Computed values

According to PBEsol+DMFT, orthorhombic CoNiInSb (#31) has a γ of 7.340 mJ/(mol K²).

According to r²SCAN, monoclinic Mg7Ga5 (#12) has an energy above the convex hull of 104 meV atom⁻¹, a cohesive energy of the solid of 2.24 eV atom⁻¹, a total DOS at the Fermi energy of 0.36 per eV per atom, a Sommerfeld parameter γ from the bare DOS at E_F of 10.1 mJ/(mol K²) and a ρ of 3.65 g/cm³.

According to r²SCAN, rhombohedral LiCa3SbO6 (#167) has a vibrational entropy at 50 K of 13 J/(mol K), a vibrational entropy at 100 K of 55 J/(mol K), a vibrational entropy at 200 K of 152 J/(mol K), a vibrational entropy at 298 K of 231 J/(mol K), a vibrational entropy at 600 K of 400 J/(mol K) and a vibrational entropy at 1000 K of 535 J/(mol K).

At the r2SCAN+U level, rhombohedral CuCrF6 (#148) shows a heat capacity at constant volume (50 K) of 18.4 J/(mol K), a heat capacity at constant volume (100 K) of 64.8 J/(mol K), a heat capacity at constant volume (200 K) of 131.2 J/(mol K), a heat capacity at constant volume (298 K) of 161.6 J/(mol K), a heat capacity at constant volume (600 K) of 188.8 J/(mol K) and a heat capacity at constant volume (1000 K) of 195.2 J/(mol K).

According to r²SCAN, rhombohedral In3AlO6 (#148) has a vibrational entropy at 50 K of 9 J/(mol K), a vibrational entropy at 100 K of 39 J/(mol K), a vibrational entropy at 200 K of 113 J/(mol K), a vibrational entropy at 298 K of 180 J/(mol K), a vibrational entropy at 600 K of 330 J/(mol K) and a vibrational entropy at 1000 K of 451 J/(mol K).

At the r²SCAN level, rhombohedral La2NiAl (#160) shows an energy above the convex hull of 92 meV atom⁻¹, a cohesive energy of the solid of 4.34 eV atom⁻¹, a total DOS at the Fermi energy of 1.02 per eV per atom, a Sommerfeld parameter γ from the bare DOS at E_F of 9.60 mJ/(mol K²) and a ρ of 6.16 g/cm³.

According to r2SCAN+rVV10, monoclinic ZrSe2S (#11) has a heat capacity at constant volume (50 K) of 26.8 J/(mol K), a heat capacity at constant volume (100 K) of 59.6 J/(mol K), a heat capacity at constant volume (200 K) of 84.8 J/(mol K), a heat capacity at constant volume (298 K) of 92.4 J/(mol K), a heat capacity at constant volume (600 K) of 97.6 J/(mol K) and a heat capacity at constant volume (1000 K) of 99.2 J/(mol K).

At the r²SCAN level, tetragonal Mg4In2N (#141) shows an energy above the convex hull of 14 meV atom⁻¹, a cohesive energy of the solid of 2.75 eV atom⁻¹, a total DOS at the Fermi energy of 0.13 per eV per atom, a Sommerfeld parameter γ from the bare DOS at E_F of 2.17 mJ/(mol K²) and a ρ of 4.45 g/cm³.

At the r²SCAN level, monoclinic RhAu2In2Bi2 (#12) shows an energy above the convex hull of 46 meV atom⁻¹, a cohesive energy of the solid of 3.30 eV atom⁻¹, a total DOS at the Fermi energy of 0.37 per eV per atom, a Sommerfeld parameter γ from the bare DOS at E_F of 6.09 mJ/(mol K²), a ρ of 11.35 g/cm³ and a formation energy E_f calculated with spin–orbit coupling (SOC) of -0.187 eV atom⁻¹.

At the PBEsol+DMFT level, Cu2TeSe6 (P-31m) shows a γ of 11.349 mJ/(mol K²).

According to r²SCAN, triclinic Mg7ZnIn12 (#2) has an energy above the convex hull of 60 meV atom⁻¹, a cohesive energy of the solid of 2.16 eV atom⁻¹, a total DOS at the Fermi energy of 0.41 per eV per atom, a Sommerfeld parameter γ from the bare DOS at E_F of 19.2 mJ/(mol K²) and a ρ of 5.47 g/cm³.

At the r²SCAN level, hexagonal IrCuGa (#187) shows an energy above the convex hull of 108 meV atom⁻¹, a cohesive energy of the solid of 4.81 eV atom⁻¹, a total DOS at the Fermi energy of 0.31 per eV per atom, a Sommerfeld parameter γ from the bare DOS at E_F of 2.19 mJ/(mol K²), a ρ of 13.61 g/cm³ and a formation energy E_f calculated with spin–orbit coupling (SOC) of -0.183 eV atom⁻¹.

According to r²SCAN, Hf2ZrTaFe8 (P3m1) has an energy above the convex hull of 19 meV atom⁻¹, a cohesive energy of the solid of 5.49 eV atom⁻¹, a total DOS at the Fermi energy of 0.58 per eV per atom, a Sommerfeld parameter γ from the bare DOS at E_F of 16.4 mJ/(mol K²), a ρ of 10.35 g/cm³ and a formation energy E_f calculated with spin–orbit coupling (SOC) of -0.183 eV atom⁻¹.

According to r²SCAN, monoclinic Na2CrHfS4 (#10) has an energy above the convex hull of 33 meV atom⁻¹, a cohesive energy of the solid of 4.46 eV atom⁻¹, a total DOS at the Fermi energy of 0.28 per eV per atom, a Sommerfeld parameter γ from the bare DOS at E_F of 5.20 mJ/(mol K²), a ρ of 4.27 g/cm³ and a formation energy E_f calculated with spin–orbit coupling (SOC) of -1.482 eV atom⁻¹.

At the r²SCAN level, tetragonal Sr3Ga2O6 (#139) shows a vibrational entropy at 50 K of 14 J/(mol K), a vibrational entropy at 100 K of 65 J/(mol K), a vibrational entropy at 200 K of 169 J/(mol K), a vibrational entropy at 298 K of 254 J/(mol K), a vibrational entropy at 600 K of 427 J/(mol K) and a vibrational entropy at 1000 K of 562 J/(mol K).

At the r²SCAN level, Ir4ZnB3 (Pmmm) shows an energy above the convex hull of 3 meV atom⁻¹, a cohesive energy of the solid of 6.37 eV atom⁻¹, a total DOS at the Fermi energy of 0.27 per eV per atom, a Sommerfeld parameter γ from the bare DOS at E_F of 5.12 mJ/(mol K²), a ρ of 15.66 g/cm³ and a formation energy E_f calculated with spin–orbit coupling (SOC) of -0.276 eV atom⁻¹.

According to r2SCAN+rVV10, trigonal TaV2Se2S4 (#156) has an energy above the convex hull of 114 meV atom⁻¹, a cohesive energy of the solid of 4.95 eV atom⁻¹, a total DOS at the Fermi energy of 0.20 per eV per atom, a Sommerfeld parameter γ from the bare DOS at E_F of 4.23 mJ/(mol K²), a ρ of 5.29 g/cm³ and a formation energy E_f calculated with spin–orbit coupling (SOC) of -0.960 eV atom⁻¹.

At the r2SCAN+rVV10 level, orthorhombic Rb2MnFeSe4 (#70) shows an energy above the convex hull of 39 meV atom⁻¹, a cohesive energy of the solid of 3.59 eV atom⁻¹, a total DOS at the Fermi energy of 0.38 per eV per atom, a Sommerfeld parameter γ from the bare DOS at E_F of 7.12 mJ/(mol K²) and a ρ of 4.23 g/cm³.

When NbB2 (P6/mmm) is measured, the Sommerfeld coefficient is 2.22 mJ/(mol K²) (roughly, below 10 K, by relaxation calorimetry, on a polycrystal). According to PBEsol+DMFT, AlB2-type NbB2 (P6/mmm) (+1.2% biaxial strain in the (10-10) plane) has a γ of 2.769 mJ/(mol K²).

At the r²SCAN level, orthorhombic Sc2Ni2Ga (#71) shows an energy above the convex hull of 0.0 meV atom⁻¹, a cohesive energy of the solid of 4.66 eV atom⁻¹, a total DOS at the Fermi energy of 0.57 per eV per atom, a Sommerfeld parameter γ from the bare DOS at E_F of 6.75 mJ/(mol K²) and a ρ of 5.84 g/cm³.

According to r²SCAN, monoclinic Zn3SeS2 (#9) has a heat capacity at constant volume (50 K) of 39.6 J/(mol K), a heat capacity at constant volume (100 K) of 84.0 J/(mol K), a heat capacity at constant volume (200 K) of 124.8 J/(mol K), a heat capacity at constant volume (298 K) of 137.4 J/(mol K), a heat capacity at constant volume (600 K) of 146.4 J/(mol K) and a heat capacity at constant volume (1000 K) of 148.2 J/(mol K).

According to PBEsol+DMFT, rhombohedral LuY2Fe9 (#166) has a γ of 320.5 mJ/(mol K²).

At the r²SCAN level, orthorhombic TiPd8Zn2 (#71) shows an energy above the convex hull of 69 meV atom⁻¹, a cohesive energy of the solid of 4.12 eV atom⁻¹, a total DOS at the Fermi energy of 0.36 per eV per atom, a Sommerfeld parameter γ from the bare DOS at E_F of 9.3 mJ/(mol K²) and a ρ of 10.37 g/cm³.

According to r²SCAN, triclinic Ca2P2O7·2H2O has a heat capacity at constant volume (50 K) of 34 J/(mol K), a heat capacity at constant volume (100 K) of 104 J/(mol K), a heat capacity at constant volume (200 K) of 192 J/(mol K), a heat capacity at constant volume (298 K) of 246 J/(mol K), a heat capacity at constant volume (600 K) of 330 J/(mol K) and a heat capacity at constant volume (1000 K) of 371 J/(mol K).